When CdZn$_3$Se$_4$ (P$\bar{4}$m2, #115) is calculated with r2SCAN meta-GGA, the lattice constant a is 4.072 Å and the lattice constant c is 11.65 Å.
When Zr$_4$N$_3$ (Cmmm, #65) is calculated with r2SCAN meta-GGA, the lattice constant a is 6.478 Å, the lattice constant b is 9.169 Å, the lattice constant c is 3.264 Å, the density is 6.970 g/cm³, the mean distance to the nearest neighbour is 2.264 Å and the shortest distance from N to its first shell of neighbours is 2.249 Å.
We ran r2SCAN meta-GGA on cubic perovskite BaNbO$_3$ (Pm$\bar{3}$m, #221) (10 GPa) and found that its lattice constant a is 4.033 Å, its density is 7.041 g/cm³, its mean distance to the nearest neighbour is 2.184 Å, its shortest distance from O to its first shell of neighbours is 2.017 Å, its longest distance from O to its first shell of neighbours is 2.017 Å and its change in volume is -4.748 %. As measured, BaNbO3 (Pm-3m) at ambient pressure has a = 4.039 Å (diffraction).
We ran r2SCAN meta-GGA on ZrCuSn (P63mc) and found that its lattice constant a is 4.449 Å and its lattice constant c is 6.571 Å.
When gamma′-Fe$_4$N is calculated with r²SCAN+rVV10, the lattice constant a is 3.781 Å. Experiment gives it a = 3.795 Å (antiperovskite, bulk).
We ran r2SCAN meta-GGA on $\mathrm{Cs_{Rb}}$ in RbMg$_4$Bi$_3$ (P4/mmm, #123) (site fraction 1/4) and found that its lattice constant a is 4.816 Å, its lattice constant c is 11.44 Å, its mean distance from the doped site to its 20 nearest neighbours is 4.417 Å and its change in volume per atom is 0.810 %.
We ran r2SCAN meta-GGA on PtCs₂Cl₂Br₂ (Pmm2) (under biaxial strain of -3% in the (001) plane) and found that its lattice constant a is 4.695 Å, its lattice constant b is 7.367 Å, its lattice constant c is 7.759 Å, its density is 4.280 g/cm³, its mean distance to the nearest neighbour is 2.697 Å and its shortest distance from Cs to its first shell of neighbours is 3.470 Å.
We ran r2SCAN meta-GGA on ZrCuGe (P4/nmm, #129) and found that its lattice constant a is 3.813 Å, its lattice constant c is 6.717 Å, its density is 7.735 g/cm³, its mean distance to the nearest neighbour is 2.591 Å and its shortest distance between two atoms is 2.492 Å.
When Nb$_3$Au (Pm$\bar{3}$n, #223) ((111)-plane biaxial strain: -1.5%) is calculated with r2SCAN meta-GGA, the lattice constant a is 5.200 Å, the density is 11.24 g/cm³, the mean distance to the nearest neighbour is 2.674 Å, the shortest distance from Nb to its first shell of neighbours is 2.601 Å, the longest distance from Nb to its first shell of neighbours is 3.261 Å and the strain normal to the (111) plane is 2.035 %. In experiments on unstrained Nb3Au (A15, Pm-3n), a = 5.202 Å.
We ran r2SCAN meta-GGA on $\mathrm{Sb_{Sn}}$ in ScZr$_3$Sn$_2$ (P$\bar{4}$m2, #115) (site fraction 1/8) and found that its lattice constant a is 4.174 Å, its lattice constant c is 7.924 Å, its mean distance from the doped site to its 9 nearest neighbours is 3.009 Å and its change in volume per atom is -0.329 %.
When ZrNbN$_2$ (P6$_3$mc, #186) is calculated with r2SCAN meta-GGA, the lattice constant a is 3.164 Å and the lattice constant c is 10.67 Å.
We ran DFT (PBEsol) on Mn$_5$O$_8$ (R$\bar{3}$m, #166) and found that its lattice constant a is 5.689 Å and its lattice constant c is 14.25 Å.
We ran r2SCAN meta-GGA on $\mathrm{Ni_{Pd}}$ (next to 12 Pd) in FePd$_7$ (Fmmm, #69) (site fraction 1/28) and found that its lattice constant a is 5.498 Å, its lattice constant b is 5.502 Å, its lattice constant c is 15.40 Å, its mean distance from the doped site to its 12 nearest neighbours is 2.741 Å and its change in volume per atom is -0.679 %.
We ran r2SCAN meta-GGA on PbCd$_7$S$_8$ (Amm2, #38) and found that its lattice constant a is 8.453 Å, its lattice constant b is 8.437 Å and its lattice constant c is 11.90 Å.
We ran DFT (PBEsol) on Li$_2$O (P4$_2$/mnm, #136) ((001)-plane biaxial strain: +2%) and found that its lattice constant a is 4.374 Å, its lattice constant c is 3.042 Å, its density is 1.705 g/cm³, its mean distance to the nearest neighbour is 1.917 Å, its shortest distance from O to its first shell of neighbours is 1.917 Å and its longest distance from O to its first shell of neighbours is 1.926 Å. When unstrained Li2O (Fm-3m) is measured, the density is 2013 kg/m³ (298 K).
We ran r2SCAN meta-GGA on Zn substituting for Mo in Mg2Mo3O8 (P63mc) (1 in 6) (remark: doubtful: a label or description may not fit the structure that was computed) and found that its lattice constant a is 5.846 Å, its lattice constant c is 10.05 Å, its mean distance from the doped site to its 6 nearest neighbours is 2.082 Å and its change in volume per atom is -0.221 %.
We ran r2SCAN meta-GGA on Si$_2$CGe (I$\bar{4}$2d, #122) ((001)-plane biaxial strain: -0.75%) and found that its lattice constant a is 4.934 Å, its lattice constant c is 9.697 Å, its density is 3.962 g/cm³, its mean distance to the nearest neighbour is 2.043 Å, its shortest distance from Ge to its first shell of neighbours is 2.343 Å and its longest distance from Ge to its first shell of neighbours is 2.343 Å.
When ilmenite FeTiO3 (R-3) is calculated with r2SCAN meta-GGA, the lattice constant a is 5.084 Å and the lattice constant c is 13.755 Å. When it is measured, a = 5.093, c = 14.055 Å (ilmenite).
We ran HSE06 hybrid DFT on EuCd$_2$P$_2$ (P$\bar{3}$m1, #164) and found that its lattice constant a is 4.344 Å and its lattice constant c is 7.202 Å. When it is measured, a = 4.325, c = 7.177 Å (trigonal CaAl2Si2-type, 298 K, XRD).
When $\mathrm{Sn_{Ge}}$ in orthorhombic MgGeN$_2$ (site fraction 1/8) is calculated with HSE06 hybrid DFT, the lattice constant a is 5.546 Å, the lattice constant b is 6.631 Å, the lattice constant c is 5.202 Å, the mean distance from the doped site to its 4 nearest neighbours is 2.033 Å and the change in volume per atom is 2.225 %.
When Mg2ZnO3 (Immm) is calculated with r2SCAN meta-GGA, the lattice constant a is 2.989 Å, the lattice constant b is 4.221 Å, the lattice constant c is 8.958 Å, the density is 4.760 g/cm³, the mean distance to the nearest neighbour is 2.096 Å and the shortest distance from Zn to its first shell of neighbours is 2.110 Å.
We ran r2SCAN meta-GGA on Zn5Cu4 (I4/mmm) (at 4 GPa) and found that its lattice constant a is 8.045 Å, its lattice constant c is 3.410 Å, its density is 8.744 g/cm³, its mean distance to the nearest neighbour is 2.530 Å, its shortest distance from Cu to its first shell of neighbours is 2.527 Å and its longest distance from Cu to its first shell of neighbours is 2.687 Å.
We ran r2SCAN meta-GGA on LaYAg$_2$ (Fm$\bar{3}$m, #225) and found that its lattice constant a is 7.452 Å, its density is 7.119 g/cm³, its mean distance to the nearest neighbour is 3.227 Å and its mean distance from La to its 8 nearest neighbours is 3.227 Å.
When $\mathrm{Pb_{In}}$ in In$_2$Se (P$\bar{3}$m1, #164) (site fraction 1/18) is calculated with r2SCAN meta-GGA, the lattice constant a is 4.178 Å, the lattice constant c is 5.534 Å, the mean distance from the doped site to its 6 nearest neighbours is 3.163 Å and the change in volume per atom is 0.732 %.
When Au$_2$AgIn$_2$Sn (P$\bar{4}$m2, #115) is calculated with r2SCAN meta-GGA, the lattice constant a is 4.680 Å, the lattice constant c is 6.343 Å, the density is 10.16 g/cm³, the mean distance to the nearest neighbour is 2.825 Å and the mean distance from Au to its 8 nearest neighbours is 2.827 Å.
We ran r2SCAN meta-GGA on Ni$_{12}$ZnSb$_3$ (P4/mmm, #123) and found that its lattice constant a is 3.675 Å and its lattice constant c is 14.40 Å.
We ran r²SCAN+D3(BJ) on Ta$_2$Sn$_2$S$_7$Se (P3m1, #156) (+0.75% [11$\bar{2}$0] uniaxial strain) and found that its lattice constant a is 3.532 Å, its lattice constant c is 23.88 Å, its density is 5.783 g/cm³, its mean distance to the nearest neighbour is 2.522 Å, its shortest distance from S to its first shell of neighbours is 2.486 Å and its longest distance from S to its first shell of neighbours is 2.542 Å.
When C$_{12}$H$_6$Se$_6$ (C2/c, #15) (8 GPa) is calculated with r²SCAN+D3(BJ), the lattice constant a is 21.39 Å, the lattice constant b is 9.035 Å, the lattice constant c is 5.664 Å, the density is 3.785 g/cm³, the mean distance to the nearest neighbour is 1.350 Å and the shortest distance from Se to its first shell of neighbours is 1.837 Å. In the lab, C12H6Se6 (C2/c) shows a = 24.64, b = 11.077, c = 5.64 Å (single crystal, 295.02 K, single-crystal X-ray diffraction, on the paper's own axes).
When LiBO$_2$ (P2$_1$/c, #14) is calculated with rev-vdW-DF2, the lattice constant a is 5.853 Å, the lattice constant b is 4.382 Å, the lattice constant c is 6.404 Å and the cell angle β is 115.11 degrees. In experiments on it, a = 5.853, b = 4.346 Å (monoclinic, infinite BO2 chains, single crystal, P2_1/c setting, single-crystal XRD, on the paper's own axes).
When MoAs$_2$ (C2/m, #12) ((010)-plane biaxial strain: -1%) is calculated with r2SCAN meta-GGA, the lattice constant a is 8.981 Å, the lattice constant b is 3.351 Å, the lattice constant c is 7.667 Å, the density is 8.117 g/cm³, the mean distance to the nearest neighbour is 2.533 Å and the shortest distance from Mo to its first shell of neighbours is 2.570 Å. Measurements on MoAs2 (monoclinic, C2/m) find a = 9.064, c = 7.718 Å (single crystal, X-ray diffraction, on the paper's own axes).
We ran DFT (PBEsol) on LiMgBN2 (I-4m2) and found that its lattice constant a is 3.776 Å, its lattice constant c is 8.853 Å, its density is 1.844 g/cm³ and its mean distance to the nearest neighbour is 1.637 Å. Measurements on LiMgBN2 (tetragonal) find a density of 1.81 g/cm³ (X-ray density).
We ran DFT (PBEsol) on α-cristobalite SiO$_2$ and found that its lattice constant a is 5.047 Å, its lattice constant c is 7.038 Å, its density is 2.226 g/cm³ and its mean distance to the nearest neighbour is 1.620 Å. Experiment gives SiO2 (P41212) a = 4.97, c = 6.92 Å (α cristobalite) and a density of 2.3 g/cm³ (cristobalite, tetragonal).